Computed values

When Nb$_2$PtSi$_2$ in #71 is calculated with MACE-MPA-0 (machine-learned potential), the volume is 15.2 Å³ per atom.
We ran mBEEF on 3R β-CuCNS and found that its volume is 17.3 Å³ per atom. In the lab, CuCNS (Pbca) shows a volume of 16.53 Å³/atom (diffraction).
When Hf$_2$Ti$_3$Bi$_2$ in #12 is calculated with DFT-r2SCAN, the volume is 21.4 Å³ per atom.
We ran DFT-r2SCAN on Zn5Ga3Al3 in C2 and found that its volume is 16.6 Å³ per atom.
When CsGdZnTeSe2 in Cmcm is calculated with r2SCAN+rVV10, the volume is 33.3 Å³ per atom.
When NaZnMoF6 in P-31c is calculated with r2SCAN+U, the volume is 13.4 Å³ per atom.
We ran DFT-r2SCAN on MnPd$_4$Au$_3$ in #139 and found that its volume is 15.9 Å³ per atom.
When CuCrF$_7$ in #12 is calculated with r2SCAN+U+rVV10, the volume is 11.6 Å³ per atom.
When La$_2$Os$_2$Cl in #194 is calculated with r2SCAN+rVV10, the volume is 25.9 Å³ per atom.
We ran DFT-r2SCAN on Li$_2$SrHgF$_8$ in #2 and found that its volume is 13.8 Å³ per atom.
We ran DFT-r2SCAN on Na$_3$FeSc$_2$Ir$_2$O$_9$ in #187 and found that its volume is 11.3 Å³ per atom.
When Hf3Ti6CN2 in C2/m is calculated with AM05, the volume is 14.7 Å³ per atom.
We ran PET-MAD-S 1.6 (machine-learned potential) on Zr$_4$Pd$_3$PtSnGeSi$_2$ in #8 and found that its volume is 19.6 Å³ per atom.
We ran r2SCAN+rVV10 on Tl$_3$U$_3$VS$_8$ in #166 and found that its volume is 26.7 Å³ per atom.
When Mg$_6$PdIn$_3$ in #11 is calculated with DFT-r2SCAN, the volume is 21.1 Å³ per atom.
We ran DFT-r2SCAN on Nb$_5$Mo in #164 and found that its volume is 17.5 Å³ per atom.
We ran r2SCAN+rVV10 on Y2RuNiZn in Imm2 (+2% biaxial strain in the (001) plane) and found that its volume is 19.2 Å³ per atom.
We ran r2SCAN+rVV10 on LaYO$_2$I$_2$ in #99 and found that its volume is 25.0 Å³ per atom.
We ran DFT-r2SCAN on Ba$_3$Cd$_5$ in #194 and found that its volume is 33.5 Å³ per atom.
When CO$_2$ in #60 (-0.75% biaxial strain in the (100) plane) is calculated with HSE06+D3, the volume is 15.3 Å³ per atom. Experimentally, unstrained CO2 (Pa-3) has a volume of 14.82 Å³/atom (150 K, diffraction).
We ran DFT-PBEsol on NiPbH$_6$ in #166 (+2.4% biaxial strain in the (10-10) plane) and found that its volume is 8.9 Å³ per atom.
When AlB$_3$P$_2$As$_2$ in #35 is calculated with DFT-r2SCAN, the volume is 14.9 Å³ per atom.
We ran DFT-r2SCAN on Ag$_3$ZnAl$_6$ in #164 and found that its volume is 16.2 Å³ per atom.
When Ta2Si3C4Ge in I-4m2 is calculated with DFT-PBEsol, the volume is 13.5 Å³ per atom.